DFT results

| Compound | Symmetry | Functional | Remark | Result | lab value |
|---|---|---|---|---|---|
| OsOF2 | Cmc2_1 | r2SCAN+rVV10 | - | largest atomic moment 0.76 μB; magnetisation 0.00 T; lead of parallel spins over the best other order -160 meV per magnetic atom | - |
| Ta2Mn3Fe | P6_3/mmc | DFT-r2SCAN | - | largest atomic moment 2.25 μB; magnetisation 0.00 T; size of the spin polarisation at Fermi level 0.0 %; lead of parallel spins over the best other order -56 meV per magnetic atom | - |
| LiFeScS3 | P6_322 | DFT-r2SCAN | - | largest atomic moment 3.42 μB; magnetisation 0.00 T; lead of parallel spins over the best other order -121 meV per magnetic atom | - |
| Ag3Mn4O8 | P2/m | r2SCAN+U | - | largest atomic moment 3.35 μB; magnetisation 0.00 T; lead of parallel spins over the best other order -14 meV per magnetic atom | - |
| RbNiO3 | P6_3/mmc | DFT-r2SCAN | - | largest atomic moment 0.23 μB; magnetisation 0.16 T; size of the spin polarisation at Fermi level 100 %; lead of parallel spins over the best other order 5 meV per magnetic atom | - |
| Li2Co2(SO4)3 | C2 | r2SCAN+U | - | largest atomic moment 2.56 μB; lead of parallel spins over the best other order -3 meV per magnetic atom | - |
| NaLiV2Cl6 | P312 | r2SCAN+U | - | largest atomic moment 2.52 μB; magnetisation 0.00 T; lead of parallel spins over the best other order -13.2 meV per magnetic atom | - |
| NaFePt2O6 | P2_1/m | r2SCAN+U | - | largest atomic moment 3.99 μB; magnetisation 0.00 T; lead of parallel spins over the best other order -2 meV per magnetic atom | - |
| Sr2CoInO5 | Ima2 | DFT-r2SCAN | the magnetic order is undecided | largest atomic moment 2.35 μB; magnetisation 0.29 T; size of the spin polarisation at Fermi level 58 %; lead of parallel spins over the best other order 2 meV per magnetic atom | - |
| Cm3NCl6 | P-1 | r2SCAN+rVV10 | the magnetic order is undecided | largest atomic moment 6.37 μB; magnetisation 0.00 T; lead of parallel spins over the best other order -12 meV per magnetic atom | - |
| ZrVGe | I4/mmm | DFT-r2SCAN | - | largest atomic moment 1.26 μB; magnetisation 0.00 T; size of the spin polarisation at Fermi level 0.0 %; lead of parallel spins over the best other order -49 meV per magnetic atom | - |
| NaCaVF5 | Pmc2_1 | r2SCAN+U | - | largest atomic moment 2.29 μB; magnetisation 0.00 T; lead of parallel spins over the best other order -1 meV per magnetic atom | - |
| KNb2Se4 | Pmm2 | r2SCAN+rVV10 | - | largest atomic moment 0.28 μB; magnetisation 0.04 T; size of the spin polarisation at Fermi level 11 %; lead of parallel spins over the best other order 6 meV per magnetic atom | - |
| Fe5Rh3O12 | P1 | r2SCAN+U | - | largest atomic moment 3.91 μB; magnetisation 0.84 T; lead of parallel spins over the best other order -86 meV per magnetic atom | - |
| Mn3O4(OH)2 | C2 | r2SCAN+U | - | largest atomic moment 4.03 μB; magnetisation 1.34 T; lead of parallel spins over the best other order 6 meV per magnetic atom | - |
| CuV2O4 | Fd-3m | DFT-PBE | - | largest atomic moment 1.04 μB; magnetisation 0.00 T; size of the spin polarisation at Fermi level 0.0 %; lead of parallel spins over the best other order -7 meV per magnetic atom | - |
| Mn6WO12 | R-3 | r2SCAN+U | - | largest atomic moment 3.39 μB; magnetisation 1.35 T; lead of parallel spins over the best other order 9 meV per magnetic atom | - |
| MnPb8O | Cm | DFT-r2SCAN | - | largest atomic moment 3.89 μB; magnetisation 0.00 T; size of the spin polarisation at Fermi level 0.0 %; lead of parallel spins over the best other order -141 meV per magnetic atom | - |
| Zn3MnS4 | I-42m | DFT-r2SCAN | - | largest atomic moment 4.19 μB; magnetisation 0.00 T; lead of parallel spins over the best other order -6 meV per magnetic atom | - |
| beta-CrAsO4 | - | r2SCAN+U | the magnetic order is undecided | largest atomic moment 2.41 μB; magnetisation 0.52 T; lead of parallel spins over the best other order -0.3 meV per magnetic atom | - |
| CrMnAs | P4/nmm | DFT-r2SCAN | - | largest atomic moment 3.67 μB; magnetisation 0.00 T; size of the spin polarisation at Fermi level 0.0 %; lead of parallel spins over the best other order -206.7 meV per magnetic atom | ordered moment = 3.14 μB (Cu2Sb type, for Mn, M(II) site, mainly Mn) |
| BaFeO2F | Pma2 | DFT-r2SCAN | - | largest atomic moment 3.69 μB; magnetisation 0.00 T; lead of parallel spins over the best other order -307 meV per magnetic atom | BaFeO2F (6H hexagonal perovskite, P63/mmc): ordered moment = 3.65 μB (for Fe, 300 K, neutron powder diffraction) |
| Li2EuIrIn2 | Cmcm | DFT-r2SCAN | - | largest atomic moment 6.79 μB; magnetisation 0.00 T; size of the spin polarisation at Fermi level 0.0 %; lead of parallel spins over the best other order -6 meV per magnetic atom | - |
| Cs2RbGdI6 | R3 | DFT-PBE | - | largest atomic moment 6.91 μB; magnetisation 0.14 T; lead of parallel spins over the best other order 0.0 meV per magnetic atom | - |